Simulation summary

According to HSE06@PBE, indium gallium nitride (InGaN$_{2}$) in P$\bar{4}$m2, No. 115 has a calculated bandgap of 1.37 eV. In the lab, In0.5Ga0.5N (alloy, wurtzite, P63mc) shows a band gap of 1.75 eV (film, 295 K, optical absorption).

At the GGA-PBEsol level, scandium monosulfide in Fm$\bar{3}$m, No. 225 (with the lattice vectors of YS) shows a calculated bandgap of 0.00 eV. Experiment gives unstrained ScS (Fm-3m) a band gap of 0 eV (a metal, no gap).

According to HSE06@PBE, δ-lithium metaaluminate has a calculated bandgap of 8.15 eV.

At the HSE06 level, BBrCaF$_{4}$ in R3m, No. 160 shows a calculated bandgap of 6.33 eV.

According to GGA-PBEsol, AsBaCdF in P4/nmm, No. 129 (+3% [001] uniaxial strain) has a calculated bandgap of 1.02 eV.

According to HSE06, Tl2GeSe2 in R-3m has a calculated bandgap of 0.00 eV.

At the DD-r²SCANH with spin-orbit coupling level, rubidium thallium aluminum fluoride (RbTl$_{2}$AlF$_{6}$) in Fm$\bar{3}$m, No. 225 shows a calculated bandgap of 7.62 eV.

At the HSEsol level, indium gallium phosphide (InGa$_{2}$P$_{3}$) in P3m1, No. 156 shows a calculated bandgap of 1.83 eV.

According to HSE06@PBE, vacancy-ordered double perovskite caesium hafnium iodide has a calculated bandgap of 3.29 eV.

At the HSE06 level, CaAl2O4 in P21/m shows a calculated bandgap of 6.89 eV.

At the r²SCAN+rVV10 level, cesium silver cobalt chloride (Cs$_{2}$AgCoCl$_{6}$) in Fm$\bar{3}$m, No. 225 shows a calculated bandgap of 1.15 eV.

At the HSE06 level, cesium potassium platinum phosphide (CsKPtP$_{2}$) in Cmcm, No. 63 shows a calculated bandgap of 1.49 eV.

At the PBE0 level, scandium silver sulfide (ScAgS$_{2}$) in P3m1, No. 156 shows a calculated bandgap of 3.17 eV.

At the HSE06 level, Sn2Nb2O7 in I41 shows a calculated bandgap of 1.90 eV. Experiment gives Sn2Nb2O7 (pyrochlore, cubic, Fd-3m) a band gap of 2.22 eV (powder, UV-vis diffuse reflectance).

According to HSE06, KPS$_{2}$Tm$_{2}$ in P$\bar{3}$m1, No. 164 (remark: 4f levels left out) has a calculated bandgap of 1.46 eV.

At the HSE06 level, Cu$_{2}$La$_{4}$O$_{4}$Se$_{3}$ in Amm2, No. 38 shows a calculated bandgap of 2.63 eV.